DFT results

[G0W0 with spin-orbit coupling] InSbS4 (P2/m, No. 10): theoretical band-gap energy = 1.25 eV
[HSE06] K2NaInP2 (Ibam, No. 72): theoretical band-gap energy = 1.90 eV
[HISS] Cs4CdAs2 (R-3m, No. 166): theoretical band-gap energy = 1.29 eV
[HSE06] C13H18N4O3 (C2/c, No. 15): theoretical band-gap energy = 4.42 eV
[HSE06] SrFeSbO5 (C2/c, No. 15): theoretical band-gap energy = 3.98 eV
[HSE06] Be2Sn2As3P (C2, No. 5): theoretical band-gap energy = 1.36 eV
[HSE06] Sr2GaSnAs (P21/m, No. 11): theoretical band-gap energy = 0.15 eV
[HSE06] K3ZnNi2F9 (P4/mmm): theoretical band-gap energy = 6.30 eV
[HSE06] Ca2CuO3 (Immm, No. 71), -1% uniaxial strain along [100]: theoretical band-gap energy = 0.00 eV [experimental value: unstrained Ca2CuO3 (Immm): band gap 1.7 eV (electron spectroscopy)]
[r2SCAN] AlGaP2Te4Se4 (P1), +0.5% uniaxial strain along [100]: theoretical band-gap energy = 0.92 eV
[r2SCAN] La2MgIr4P3 (P-4m2, No. 115): theoretical band-gap energy = 0.00 eV
[HSE06] CaLaO2I (P21/m, No. 11): theoretical band-gap energy = 5.04 eV
[DD-RSH-CAM] Mg4HgPbSe4Te2 (Cm, No. 8): theoretical band-gap energy = 1.98 eV
[B3LYP] geikielite (MgTiO3), on the r2SCAN structure: theoretical band-gap energy = 5.56 eV [experimental value: band gap 3.7 eV (298 K)]
[rev-vdW-DF2] ZrMo2Se8 (P-3m1, No. 164): theoretical band-gap energy = 0.20 eV
[r²SCAN+U] CaMg30TiO32 (P4/mmm): theoretical band-gap energy = 1.54 eV